Simulation summary

Task: estimate the r²SCAN result for orthorhombic Sr2ZnO3 (Pnma, #62) (+2% biaxial strain in the (100) plane).
Answer: volume 15 Å³/atom

Task: estimate the HSE06 result for monoclinic La2SnSe4 (C2/m, #12).
Answer: electronic permittivity 7.85, refractive index 2.80, birefringence 0.250, reflectance below the gap 0.225 and electronic polarisability 37.3 Å³ per formula unit

Q: What does mBEEF give for orthorhombic Ba2Mg2SiGe (Pmc21, #26)?
A: The volume is 28 Å³/atom.

Q: What does r²SCAN give for rhombohedral RbCd(NO2)3 (R3, #146)?
A: The highest polar longitudinal frequency is 1397 cm-1.

Q: What does r²SCAN+rVV10 give for Sc-terminated aluminium diboride-type ScB2(11−21) with a Tl(0001) overlayer?
A: The work of separation is 1.26 J/m², the work of adhesion (at most twice the metal's surface energy) is 0.94 J/m², the contact angle is 0 degrees and the spacing is 1.99 Å.

Q: What does r²SCAN with HSE06 band edges give for silicon at the arsenic position in monoclinic Li4InAsO6 (C2, #5) (remark: further charges may be stable)?
A: The zero phonon line (electron capture at charge 0) is 3.27 eV, the relaxation energy (electron capture at charge 0) is 1.42 eV, the mean phonon energy (electron capture at charge 0) is 69 meV, the lower bound on the Huang Rhys factor (electron capture at charge 0) is 20.6, the classical barrier to nonradiative capture (electron capture at charge 0) is 0.60 eV and the emission peak if radiative (electron capture at charge 0) is 1.84 eV.

Q: What does r²SCAN give for hexagonal Y3Pd2Zn3 (P-62m, #189) (remark: metallic, and in good metals electrons carry most of the heat)?
A: The bulk over shear modulus is 3.28, the longitudinal sound speed is 4.02 km/s, the transverse sound speed is 1.87 km/s, the mean sound speed is 2.11 km/s, the Debye temperature is 228 K and the minimum lattice thermal conductivity is 0.57 W/(m K).

Q: What does r²SCAN+U give for MgNiMn3O8 (R-3m) (at 300 K)?
A: The median speed (heat carriers along the best direction) is 3.8 km/s and the median lifetime (heat carriers along the best direction) is 12 ps.

Q: What does PET-OMat-S (machine-learned potential) give for the hexagonal MnAl5 (10-10) surface (P-62m, #189) (12.1 Å film)?
A: The surface energy is 1.2 J/m2.

Q: What does r²SCAN+rVV10 give for a P2/c YTaO4(010)/C2/c LuNbO4(010) junction?
A: The work of separation is 2.12 J/m², the shortest distance across is 2.32 Å and the interface dipole is -0.243 eV.

Q: What does r²SCAN with HSE06 band edges give for vanadium at the tin position in tetragonal SrSnO3?
A: The emission width at 300 K (hole capture at charge 0) is 0.63 eV.

Q: What does r²SCAN+rVV10 give for monoclinic NiBi3Te (P21/m, #11)?
A: The states at the Fermi level per eV per atom of its element (Ni 3d) is 0.38, the states at the Fermi level per eV per atom of its element (Bi 6s) is 0.024, the states at the Fermi level per eV per atom of its element (Bi 6p) is 0.32, the states at the Fermi level per eV per atom of its element (Te 5s) is 0.030 and the states at the Fermi level per eV per atom of its element (Te 5p) is 0.34.

Q: What does r²SCAN give for cubic FeNiRuAl (F-43m, #216)?
A: The magnetic moment is 1.1 μB/atom.

Task: estimate the r²SCAN + SOC result for positive charge carriers (holes) in tetragonal CuGa3As2Se2 (P-4m2, #115) (remark: The undoped crystal's own electrons and holes change the coefficient by 10 μV/K or more up to 10¹⁹ per cm³ at 600 K and up to 10²⁰ at 900 K, and the second set's often at heavier doping and lower temperature too. Those values, of which some even have their sign reversed, hang on the gap, and on giving electrons and holes the same relaxation time. r2SCAN usually makes a gap too narrow. HSE06 gives these bands a gap of 0.91 eV).
Answer: Seebeck coefficient at 300 K (doping 1e+18 per cm³) 506 μV/K, Seebeck coefficient at 300 K (doping 1e+19 per cm³) 319 μV/K, Seebeck coefficient at 300 K (doping 1e+20 per cm³) 157 μV/K and Seebeck coefficient at 300 K (doping 1e+21 per cm³) 59 μV/K

Task: estimate the r²SCAN+rVV10 result for orthorhombic Cs2BeCrS4 (Fddd, #70).
Answer: mean on site force constant (Cs) 28 N/m, mean on site force constant (Be) 110 N/m, mean on site force constant (Cr) 313 N/m and mean on site force constant (S) 129 N/m

Q: What does r²SCAN+rVV10 give for monoclinic Sb3AsTe6 (P21/m, #11)?
A: The electron effective mass is 0.18 m_e.

Task: estimate the GGA-PBEsol result for orthorhombic Zr5TiNbBi (Amm2, #38).
Answer: transverse speed of sound in a polycrystal 1.948 km/s and elastic Debye temperature 236.7 K

In the lab, PbGa2O4 (Ama2) shows a volume of 15.07 Å³/atom (diffraction).
Q: What does HSE06 give for orthorhombic PbGa2O4 (Ama2, #40)?
A: The volume is 15 Å³/atom.

Q: What does PET-MAD-S 1.6 (machine-learned potential) give for trigonal SiGe4C (P3m1, #156) (+0.75% uniaxial strain along [1-100]) (remark: without LO-TO splitting)?
A: The highest zone-center phonon is 639 cm-1.

Task: estimate the GGA-PBEsol result for orthorhombic Cu2TeS (Cmc21, #36) (on the lattice of Ag2TeS).
Answer: mean distance to the nearest neighbour 2.352 Å and mean distance from the Cu site to its first shell of neighbours 2.696 Å

Q: What does r²SCAN+U give for triclinic CdV2(P2O7)2 (P-1, #2)?
A: The Curie temperature is 3.1 K, the mean field temperature is 5.6 K, the Curie Weiss temperature is 5.6 K, the magnon bandwidth is 3.0 meV, the spin wave stiffness is 3.7 meV Å² and the exchange stiffness is 0.02 pJ/m.

Q: What does GGA-PBEsol give for the (110) surface of Ir3Se2Te4 (C2/m) (7.7 Å film)?
A: The calculated band gap is 0.0 eV.

Q: What does r²SCAN+rVV10 give for trigonal LiTlAl2Br8 (P-3, #147)?
A: The volume is 29 Å³/atom.

Task: estimate the MACE-MPA-0 (machine-learned potential) result for Ag3As11 (Cm) (remark: without LO-TO splitting).
Answer: highest zone-center phonon 238 cm-1

Task: estimate the r²SCAN+rVV10 result for a Fm-3m Li2O(111)/Fd-3m Si(100) junction.
Answer: shortest distance across 1.71 Å and interface dipole -3.96 eV

Q: What does DD-RSH-CAM give for lithium at the cadmium position in tetragonal CdZn3Se4 (P-4m2, #115) (remark: further charges may be stable)?
A: The transition level above valence band (+1/-1) is 0.13 eV and the transition level below conduction band (+1/-1) is 2.57 eV.

Q: What does r²SCAN + SOC give for HfZrFeCo (F-43m)?
A: The orbital moments (spins along a, Hf) is -0.017 μB, the orbital moments (spins along a, Zr) is -0.021 μB, the orbital moments (spins along a, Fe) is 0.019 μB and the orbital moments (spins along a, Co) is 0.057 μB.

Q: What does r²SCAN give for Mg2Os2O7 (I4122)?
A: The volume is 11 Å³/atom.

Q: What does r²SCAN give for NiCuAs6 (C2/m)?
A: The resistivity times mean free path along worst axis is 21.6 ×10⁻¹⁶ Ω m².

Q: What does r²SCAN give for alpha-BaCu2Se2?
A: The bulk over shear modulus is 2.07, the longitudinal sound speed is 4.02 km/s, the transverse sound speed is 2.18 km/s, the mean sound speed is 2.43 km/s, the Debye temperature is 260 K and the minimum lattice thermal conductivity is 0.60 W/(m K).

Q: What does r²SCAN give for cubic Ir3Sn7 (Im-3m, #229) (at 300 K)?
A: The cubic forces at classical thermal displacements percent of harmonic is 17, the four phonon percent of heat carrying phonons scattering is 4 and the tunnelling percent of conductivity is 8.

Q: What does r²SCAN give for LaPuCd2Sb2O2 (P4mm)?
A: The cohesive energy is 4.28 eV/atom, the density is 8.08 g/cm³ and the formation energy with spin-orbit coupling is -1.765 eV/atom.